Simulation summary

Calculations on CrRhAs2 [Pmc2_1] with r²SCAN yield an energy above hull of 49 meV/atom, a cohesive energy of 4.09 eV/atom, a states at Fermi level of 0.38 per eV per atom, an unenhanced Sommerfeld coefficient of 3.60 mJ/(mol K²) and a density of 8.08 g/cm³.

With r²SCAN, harmonic, at constant volume, we obtain for CoNi5Si2 [P4/mmm] a harmonic heat capacity at 298 K by r2SCAN of 177.6 J/(mol K).

With r²SCAN, we obtain for V4Ge2C [Pbam] an energy above hull of 47 meV/atom, a cohesive energy of 5.33 eV/atom, a states at Fermi level of 0.59 per eV per atom, an unenhanced Sommerfeld coefficient of 9.66 mJ/(mol K²) and a density of 6.69 g/cm³.

Calculations on Fe3Al2Ge [P63/mmc] with r²SCAN yield an energy above hull of 52 meV/atom, a cohesive energy of 4.32 eV/atom, a states at Fermi level of 0.33 per eV per atom, an unenhanced Sommerfeld coefficient of 4.68 mJ/(mol K²) and a density of 6.22 g/cm³.

With r²SCAN, we obtain for MoAl5 [P6_322] an energy above hull of 0.0 meV/atom, a cohesive energy of 4.20 eV/atom, a states at Fermi level of 0.16 per eV per atom, an unenhanced Sommerfeld coefficient of 2.22 mJ/(mol K²) and a density of 4.22 g/cm³. In the lab, MoAl5 (phase not stated) shows a density of 3.981 g/cm³ (X-ray).

Calculations on VCo [Pm-3m] (+1.5% uniaxial strain along [111]) with PBEsol+DMFT yield an electronic heat capacity coefficient γ of 26.28 mJ/(mol K²).

With PBEsol+DMFT, we obtain for PdNi2 [P-3m1] an electronic heat capacity coefficient γ of 74.61 mJ/(mol K²).

Calculations on Sr2BiVO6 [Cmc2_1] with r²SCAN yield an isochoric heat capacity (50 K) of 49 J/(mol K), an isochoric heat capacity (100 K) of 104 J/(mol K), an isochoric heat capacity (200 K) of 168 J/(mol K), an isochoric heat capacity (298 K) of 199 J/(mol K), an isochoric heat capacity (600 K) of 233 J/(mol K) and an isochoric heat capacity (1000 K) of 243 J/(mol K).

With r²SCAN, we obtain for TiPdSb [P-62m] an energy above hull of 65 meV/atom, a cohesive energy of 4.36 eV/atom, a states at Fermi level of 0.12 per eV per atom, an unenhanced Sommerfeld coefficient of 0.87 mJ/(mol K²), a density of 8.27 g/cm³ and a formation energy with spin-orbit coupling of -0.575 eV/atom.

With r²SCAN, we obtain for Co2Rh9Ir [P4/mmm] an energy above hull of 32 meV/atom, a cohesive energy of 5.45 eV/atom, a states at Fermi level of 0.97 per eV per atom, an unenhanced Sommerfeld coefficient of 27.4 mJ/(mol K²), a density of 12.71 g/cm³ and a formation energy with spin-orbit coupling of 0.013 eV/atom.

Calculations on YScMg2 [P4/mmm] with r²SCAN yield an energy above hull of 26 meV/atom, a cohesive energy of 2.95 eV/atom, a states at Fermi level of 0.96 per eV per atom, an unenhanced Sommerfeld coefficient of 9.04 mJ/(mol K²) and a density of 2.96 g/cm³.

Calculations on Ba2Ir3Sn5 [Ibam] with r²SCAN yield an energy above hull of 45 meV/atom, a cohesive energy of 4.68 eV/atom, a states at Fermi level of 0.46 per eV per atom, an unenhanced Sommerfeld coefficient of 10.9 mJ/(mol K²), a density of 9.85 g/cm³ and a formation energy with spin-orbit coupling of -0.494 eV/atom.

Calculations on Al2Ta6O11 [P-3m1] with r²SCAN, quasi-harmonic to first order, at constant pressure, with the electrons' part, if any yield a heat capacity at constant pressure at 300 K by r2SCAN of 355 J/(mol K).

Calculations on orthorhombic perovskite SrHfO3 [Pnma] with r²SCAN, harmonic, at constant volume yield a harmonic heat capacity at 298 K by r2SCAN of 102.0 J/(mol K). In the lab, it shows a heat capacity of 103.9 J/(mol K) (300 K).

Calculations on Li3Nb3Mo4B20 [Imm2] with r²SCAN, quasi-harmonic to first order, at constant pressure, with the electrons' part, if any yield a heat capacity at constant pressure at 300 K by r2SCAN of 465 J/(mol K).

Calculations on Hf2Ti3Zn3 [Pmmm] with r²SCAN yield an energy above hull of 56 meV/atom, a cohesive energy of 4.05 eV/atom, a states at Fermi level of 0.61 per eV per atom, an unenhanced Sommerfeld coefficient of 11.60 mJ/(mol K²), a density of 8.43 g/cm³ and a formation energy with spin-orbit coupling of -0.154 eV/atom.

With PBEsol+DMFT, we obtain for CoPt2 [I4/mmm] an electronic heat capacity coefficient γ of 50.67 mJ/(mol K²).

With r²SCAN, we obtain for amorphous nickel-tungsten-silicon (68 at.% Ni, 5 at.% W and 27 at.% Si) (remark: a learned potential made the glass; some cells are partly ordered) a states at Fermi level of 0.61 per eV per atom and a bare Sommerfeld coefficient of 1.7 ×10⁻⁴ k_B/K per atom.

With r²SCAN, we obtain for Sc3Pd2PtIn3 [P-62m] an energy above hull of 42 meV/atom, a cohesive energy of 4.54 eV/atom, a states at Fermi level of 0.84 per eV per atom, an unenhanced Sommerfeld coefficient of 17.82 mJ/(mol K²), a density of 8.40 g/cm³ and a formation energy with spin-orbit coupling of -0.854 eV/atom.

With r²SCAN, we obtain for NbCrSi [P-62m] a vibrational entropy (50 K) of 3.0 J/(mol K), a vibrational entropy (100 K) of 16.2 J/(mol K), a vibrational entropy (200 K) of 47.1 J/(mol K), a vibrational entropy (298 K) of 71.4 J/(mol K), a vibrational entropy (600 K) of 120.0 J/(mol K) and a vibrational entropy (1000 K) of 157.2 J/(mol K).

Calculations on Ba2NiUS5 [Cmc2_1] with r²SCAN+rVV10 yield an energy above hull of 20 meV/atom, a cohesive energy of 5.24 eV/atom, a states at Fermi level of 0.26 per eV per atom, an unenhanced Sommerfeld coefficient of 5.49 mJ/(mol K²), a density of 5.30 g/cm³ and a formation energy with spin-orbit coupling of -1.824 eV/atom.

Calculations on Y6Pt13Al4 [Im-3m] with r²SCAN yield a volume at 300 K of 18.72 Å³/atom, a density at 300 K of 12.26 g/cm³, a static bulk modulus of 157 GPa, a bulk modulus at 0 K of 155 GPa, a bulk modulus at 300 K of 151 GPa and a heat capacity at constant pressure at 300 K of 557 J/(mol K). In experiments on Y6Pt13Al4 (Im-3m), the volume is 18.30 Å³/atom (293 K, diffraction).

With r²SCAN, we obtain for Li3Ag2Ge3 [Pn-3m] an energy above hull of 127 meV/atom, a cohesive energy of 2.88 eV/atom, a states at Fermi level of 0.18 per eV per atom, an unenhanced Sommerfeld coefficient of 3.44 mJ/(mol K²) and a density of 5.82 g/cm³.

With r²SCAN+rVV10, we obtain for Ba4Pt [Cmce] an energy above hull of 0.0 meV/atom, a cohesive energy of 3.44 eV/atom, a states at Fermi level of 0.55 per eV per atom, an unenhanced Sommerfeld coefficient of 6.50 mJ/(mol K²), a density of 4.71 g/cm³ and a formation energy with spin-orbit coupling of -0.405 eV/atom.